Simulation summary

Calculations on C16H13NO5 (P-1) with r2SCAN+rVV10 shifted to the HSE06 gap yield a n∞ of 1.96, a high-frequency dielectric constant of 3.84, a refractive index at 589 nm of 2.27, a long-wavelength birefringence of 0.623, a birefringence at 589 nm of 1.202 and a photon energy at which the direct absorption coefficient reaches 1 μm⁻¹ of 2.36 eV.
With r2SCAN+rVV10 shifted to the HSE06 gap, we obtain for Rb2KAu3Bi2 (R-3m) a n∞ of 3.25, a high-frequency dielectric constant of 10.5, a refractive index at 589 nm of 4.76, a long-wavelength birefringence of 0.204, a birefringence at 589 nm of 0.193 and a photon energy at which the direct absorption coefficient reaches 1 μm⁻¹ of 1.67 eV.
With r2SCAN shifted to the HSE06 gap, we obtain for DyTm2N3 (P-3m1) a n∞ of 2.97, a high-frequency dielectric constant of 8.83, a refractive index at 589 nm of 3.01, a long-wavelength birefringence of 0.003, a birefringence at 589 nm of 0.002 and a photon energy at which the direct absorption coefficient reaches 1 μm⁻¹ of 1.45 eV.
Calculations on Ba2Ca2Sb2O (I4/mmm) with r2SCAN+rVV10 shifted to the HSE06 gap yield a n∞ of 2.83, a high-frequency dielectric constant of 8.03, a refractive index at 589 nm of 3.09, a long-wavelength birefringence of 0.222, a birefringence at 589 nm of 0.097 and a photon energy at which the direct absorption coefficient reaches 1 μm⁻¹ of 0.96 eV.
With r2SCAN shifted to the HSE06 gap, we obtain for K4Mo5O15(SeO3)2·2H2O (C2) a n∞ of 1.91, a high-frequency dielectric constant of 3.65, a refractive index at 589 nm of 1.96, a long-wavelength birefringence of 0.070, a birefringence at 589 nm of 0.073 and an Abbe coefficient of 24.
With r2SCAN+rVV10 shifted to the HSE06 gap, we obtain for Li2SrThCl8 (P2/m) a n∞ of 1.71, a high-frequency dielectric constant of 2.93, a refractive index at 589 nm of 1.74, a long-wavelength birefringence of 0.044, a birefringence at 589 nm of 0.048 and an Abbe coefficient of 41.
With r2SCAN shifted to the HSE06 gap, we obtain for CsAsP2O8 (R-3) a n∞ of 1.64, a high-frequency dielectric constant of 2.68, a refractive index at 589 nm of 1.65, a long-wavelength birefringence of 0.036, a birefringence at 589 nm of 0.041 and an Abbe coefficient of 56.
Calculations on HfNb(PO4)3 (R3c) with r2SCAN shifted to the HSE06 gap yield a n∞ of 1.72, a high-frequency dielectric constant of 2.97, a refractive index at 589 nm of 1.76, a long-wavelength birefringence of 0.011, a birefringence at 589 nm of 0.013 and an Abbe coefficient of 29.
Calculations on C4H9FNO3P (P212121) with r2SCAN+rVV10 shifted to the HSE06 gap yield a n∞ of 1.59, a high-frequency dielectric constant of 2.52, a refractive index at 589 nm of 1.60, a long-wavelength birefringence of 0.012, a birefringence at 589 nm of 0.012 and an Abbe coefficient of 76.
With r2SCAN shifted to the HSE06 gap, we obtain for KSrF3 (Pnma) a n∞ of 1.40, a high-frequency dielectric constant of 1.97, a refractive index at 589 nm of 1.41, a long-wavelength birefringence of 0.004, a birefringence at 589 nm of 0.004 and an Abbe coefficient of 99.
Calculations on Sr3PbH2 (Cmcm) with r2SCAN+rVV10 shifted to the HSE06 gap yield a n∞ of 3.50, a high-frequency dielectric constant of 12.2, a refractive index at 589 nm of 2.58, a long-wavelength birefringence of 0.317, a birefringence at 589 nm of 0.934 and a photon energy at which the direct absorption coefficient reaches 1 μm⁻¹ of 0.87 eV.
Calculations on AuAsF6 (C2/c) with r2SCAN shifted to the HSE06 gap yield a n∞ of 1.55, a high-frequency dielectric constant of 2.41, a refractive index at 589 nm of 1.57, a long-wavelength birefringence of 0.017, a birefringence at 589 nm of 0.016 and an Abbe coefficient of 44.
Calculations on K3Dy2ErO6 (C2/m) with r2SCAN shifted to the HSE06 gap yield a n∞ of 1.80, a high-frequency dielectric constant of 3.26, a refractive index at 589 nm of 1.83, a long-wavelength birefringence of 0.071, a birefringence at 589 nm of 0.076 and an Abbe coefficient of 43.
With r2SCAN+rVV10 shifted to the HSE06 gap, we obtain for K2Na2US4 (C2/m) a n∞ of 1.89, a high-frequency dielectric constant of 3.58, a refractive index at 589 nm of 1.96, a long-wavelength birefringence of 0.100, a birefringence at 589 nm of 0.117 and an Abbe coefficient of 19.
Calculations on K2Sn2Ge2O7 (P-3m1) with r2SCAN shifted to the HSE06 gap yield a n∞ of 1.90, a high-frequency dielectric constant of 3.60, a refractive index at 589 nm of 1.97, a long-wavelength birefringence of 0.103, a birefringence at 589 nm of 0.144 and an Abbe coefficient of 16.
Calculations on In2ZrI6 (R-3) with r2SCAN+rVV10 shifted to the HSE06 gap yield a n∞ of 2.58, a high-frequency dielectric constant of 6.64, a refractive index at 589 nm of 4.19, a long-wavelength birefringence of 0.308, a birefringence at 589 nm of 2.086 and a photon energy at which the direct absorption coefficient reaches 1 μm⁻¹ of 2.05 eV.
Calculations on SrMg3(CO3)4 (R32) with r2SCAN shifted to the HSE06 gap yield a n∞ of 1.63, a high-frequency dielectric constant of 2.64, a refractive index at 589 nm of 1.64, a long-wavelength birefringence of 0.165, a birefringence at 589 nm of 0.173 and an Abbe coefficient of 72.
Calculations on KAgS2 (C2/c) with r2SCAN+rVV10 shifted to the HSE06 gap yield a n∞ of 2.16, a high-frequency dielectric constant of 4.67, a refractive index at 589 nm of 2.32, a long-wavelength birefringence of 0.445, a birefringence at 589 nm of 0.569 and a photon energy at which the direct absorption coefficient reaches 1 μm⁻¹ of 2.48 eV.
With r2SCAN shifted to the HSE06 gap, we obtain for ordered K0.5Na0.5AlH4 (R-3m) a n∞ of 1.64, a high-frequency dielectric constant of 2.68, a refractive index at 589 nm of 1.67, a long-wavelength birefringence of 0.017, a birefringence at 589 nm of 0.019 and an Abbe coefficient of 29.
Calculations on C2H10ClN2O2P (P21) with r2SCAN+rVV10 shifted to the HSE06 gap yield a n∞ of 1.66, a high-frequency dielectric constant of 2.74, a refractive index at 589 nm of 1.67, a long-wavelength birefringence of 0.017, a birefringence at 589 nm of 0.018 and an Abbe coefficient of 59.
With r2SCAN shifted to the HSE06 gap, we obtain for AgBiSCl2 (Cmcm) a n∞ of 2.48, a high-frequency dielectric constant of 6.15, a refractive index at 589 nm of 2.67, a long-wavelength birefringence of 0.107, a birefringence at 589 nm of 0.143 and a photon energy at which the direct absorption coefficient reaches 1 μm⁻¹ of 2.66 eV.
Calculations on Na3GdBr6 (P21/c) with r2SCAN+rVV10 shifted to the HSE06 gap yield a n∞ of 1.74, a high-frequency dielectric constant of 3.02, a refractive index at 589 nm of 1.76, a long-wavelength birefringence of 0.008, a birefringence at 589 nm of 0.009 and an Abbe coefficient of 40.
With r2SCAN+rVV10 shifted to the HSE06 gap, we obtain for ordered Cs0.5Rb0.5Li2As (Pmm2) a n∞ of 2.40, a high-frequency dielectric constant of 5.74, a refractive index at 589 nm of 2.82, a long-wavelength birefringence of 0.106, a birefringence at 589 nm of 0.401 and a photon energy at which the direct absorption coefficient reaches 1 μm⁻¹ of 1.86 eV.
In experiments on Ge2Sb2Te5 (alloy, Fm-3m), the electronic permittivity is 37.1 (film, FTIR reflectance and ellipsometry). In experiments on Ge2Sb2Te5 (hexagonal, P-3m1), the refractive index is 3.9 (film, at 650 nm). With r2SCAN+rVV10 shifted to the HSE06 gap, we obtain for hexagonal GST (P-3m1) a n∞ of 6.66, a high-frequency dielectric constant of 44.4, a refractive index at 589 nm of 5.05, a long-wavelength birefringence of 0.519, a birefringence at 589 nm of 0.079 and a photon energy at which the direct absorption coefficient reaches 1 μm⁻¹ of 0.62 eV.